Simulation summary

compound & space group & case & theory & remark & computed minimum direct energy gap [eV] & experimental value \\
\hline
Al2NP & P3m1, #156 & at 1.5 GPa & HSE06 hybrid DFT & - & 0.264 & - \\
AgGaGeSe4 & I-4, #82 & +2.4% uniaxial strain along [100] & GW (G0W0 from HSE06) & - & 2.565 & unstrained Ag0.5Ga0.5Ge0.5Se2 (alloy, I-42d): band gap 1.85 eV (optical absorption) \\
Be5Pt & F-43m & -3.6% biaxial strain in the (001) plane, other dimensions held & AM05 & doubtful: the gap is so narrow that the bands may be crossed or inverted & 0.734 & - \\
Li3PSe4 & Pmn21 & - & r2SCAN meta-GGA & - & 2.353 & - \\
rhombohedral BiAlO3 & R3c, #161 & -1.2% uniaxial strain along [11-20] & DSH & - & 4.902 & - \\
(100)-oriented ordered CdSe0.5Te0.5 surface & Pmn2_1, #31 & 4.5 Å film & r2SCAN meta-GGA & - & 2.334 & - \\
K2TeO4 (potassium tellurate) & I4/mmm, #139 & - & SCAN+rVV10 & - & 2.542 & - \\
AgCuGa2O4 & P-6m2 & at 4.5 GPa & RS-DDH & - & 3.406 & - \\